{"compound": "VZn3", "space_group": "P4/mmm, No. 123", "system": "double counting: fixed, kelvin: 600", "method": "PBEsol+DMFT at 600 K with a fixed double counting", "magnetic ions' share of the states at the poorer edge of the gap by DMFT, taken as 0 if there is no gap or a wide band sets it [%]": 0.0}
{"compound": "BiSI", "space_group": "Pmmn, No. 59", "method": "HSE06+D3", "calculated band gap [eV]": 1.73, "experiment": "BiSI (Pnma): band gap 1.51 eV (powder, diffuse reflectance)"}